DFT results

1. NiTe2O5 [Pnma]: r2SCAN+U elastic constant (C44) 37.9 GPa, elastic constant (C55) 26.3 GPa, elastic constant (C66) 36.0 GPa
2. omeiite (OsAs<sub>2</sub>): r²SCAN volume 17 Å³/atom; vs experiment: volume = 16.66 Å³/atom (298 K, diffraction)
3. CaMgAgGe<sub>2</sub> [#119]: r²SCAN plasma frequency 4.44 eV, rms Fermi velocity 9.02 ×10⁵ m/s, resistivity times mean free path 22.8 ×10⁻¹⁶ Ω m², lowest plasma frequency 3.94 eV, highest plasma frequency 4.66 eV, resistivity times mean free path along best axis 21.4 ×10⁻¹⁶ Ω m²
4. C<sub>4</sub>H<sub>10</sub>N<sub>14</sub>O<sub>3</sub> [#2]: r2SCAN+rVV10 energy above hull 462 meV/atom, cohesive energy 4.15 eV/atom, density 1.82 g/cm³
5. Zr<sub>2</sub>RhAu [#123]: r²SCAN wavelength (dip in reflectance) 420 nm, reflectance (dip in reflectance) 35 %
6. P42/mnm TiO2(101) on R3m MoS2(0001): r2SCAN+rVV10 work of separation 0.374 J/m², shortest distance across 2.95 Å, interface dipole 0.0942 eV
7. TlScTe2 [R-3m]: r2SCAN and r2SCAN+rVV10 highest polar longitudinal frequency 252 cm-1
8. C21H15NO8 [P1]: r2SCAN+rVV10 hole mass (along a) 0.89 m_e, hole mass (at 2° from the normal to the ac plane) 14 m_e